Computed values

r2SCAN gives AgZnIn2 (space group R-3m) a plasma frequency of 7.98 eV, an RMS Fermi velocity of 12.6 ×10⁵ m/s, a ρ0λ product of 10.2 ×10⁻¹⁶ Ω m², a lowest plasma frequency ωp of 6.47 eV, a largest principal plasma frequency of 8.63 eV and a ρλ product along the best axis of 9.05 ×10⁻¹⁶ Ω m². r2SCAN predicts that Ca3Pd2Si4 (space group C2/m) has a λ at the reflectance dip of 510 nm and a reflectance at the dip of 41 %. PBEsol gives Sc2SbSe (space group R-3m) a ρ0λ averaged over transport directions of 16.42 10⁻¹⁶ Ω m², a basal-plane ρλ of 14.92 10⁻¹⁶ Ω m², a ρλ figure of merit for c-axis transport of 20.55 10⁻¹⁶ Ω m², a polycrystalline Poisson's ratio ν (Hill average) of 0.258, a vL (polycrystal) of 5.055 km/s and a speed of sound (shear waves, polycrystal) of 2.887 km/s. r2SCAN+rVV10 gives AgPbICl2 (space group P2_1/m) a hole mass along the b-axis of 0.36 m₀ and a hole effective mass along the a axis of 1.0 m₀. r2SCAN with HSE06 band edges predicts that F on O's site in Ca2BiVO6 (space group Cmc21) (site 8b at 0.15 0.5 0.75) (remark: further charges may be stable) has a charge-state transition level (0/1+) referenced to the VBM of 2.97 eV and a charge-state transition level (0/1+) under the CBM of 1.23 eV. HSE06 gives BaLaS2F (space group P4/nmm) ((100) in-plane biaxial strain of -0.5%) a cell length c of 14.62 Å, a density ρ of 4.601 g/cc, a mean nearest-neighbour (NN) spacing of 2.685 Å, a d_min(La–first shell) of 2.587 Å, a first-shell La bond distance (max.) of 2.587 Å and an out-of-plane strain normal to (100) of 0.347 %. r2SCAN gives La3Ta2N6 (space group I4/mmm) a formation energy per atom of -1.64 eV atom⁻¹. r2SCAN predicts that MnPt5 (space group Cmmm) has an unscreened free-electron (Drude) plasma energy of 5.43 eV, a lowest of the three principal unscreened plasma energies of 4.63 eV, a −Re(ε)/Im(ε) at a wavelength of 633 nm of 0.43, a solar absorptance of an opaque sample of 29 %, a VLT (10 nm film) of 17 % and a hyperbolic bandwidth of 0.00 eV. r2SCAN predicts that ordered FeGa2.5Al0.5 (space group P2_1) has a density ρ of 6.54 g/cc, an energy above the lowest-energy combination of other phases of -1 meV atom⁻¹ and an energy of cohesion of 3.52 eV atom⁻¹. HSE06 with spin–orbit coupling predicts that holes in Y3AlC3 (space group Pmma) has a Seebeck coefficient S at T = 600 K and doping concentration 1e+18 cm⁻³ of -1 μV/K, a Seebeck coefficient S at T = 600 K and doping concentration 1e+19 cm⁻³ of -1 μV/K, a Seebeck coefficient S at T = 600 K and doping concentration 1e+20 cm⁻³ of -1 μV/K and a Seebeck coefficient S at T = 600 K and doping concentration 1e+21 cm⁻³ of -5 μV/K. HSE06 gives spinel ZnGa2O4 (temperature: 300) a κL along c at 300 K (HSE06, phonon BTE) of 23.43 W/(m·K). In experiments on ZnGa2O4 (Fd-3m), the thermal conductivity is 22.9 W/(m K) (single crystal, 295 K, 2-omega method). r2SCAN gives YSc2Rh9 (space group R-3m) a mean net atomic charge of Y from Bader analysis of 1.81 e, a mean net atomic charge of Sc from Bader analysis of 1.66 e and a mean net atomic charge of Rh from Bader analysis of -0.57 e.